Compound; Symmetry; Case; experiment; Theory; Remark; Result
tetragonal BrO4Sb3; P4/mmm, no. 123; -; -; r²SCAN; -; "direction-averaged hole mass mh (harmonic mean) 1.299 m_0; median of the energy distribution of optical transitions 5.685 eV"
rhombohedral Cl6InKNa2; R-3, no. 148; -; -; r²SCAN; doubtful; direction-averaged hole mass mh (harmonic mean) 4.835 m_0
monoclinic CsNaO4Zn3; Cm, no. 8; -; -; r²SCAN; -; direction-averaged hole mass mh (harmonic mean) 1.363 m_0
4H-GaSe; -; [11-20]–[0001] shear strain: +3.6%; GaSe (P63mc): hole mass = 1.17 m_e (film, 3 layers, in the basal plane, room-temperature ARPES); r2SCAN+D3(BJ); -; "direction-averaged hole mass mh (harmonic mean) 0.308 m_0; strain energy 0.935 meV atom⁻¹; σ_shear 0.335 GPa"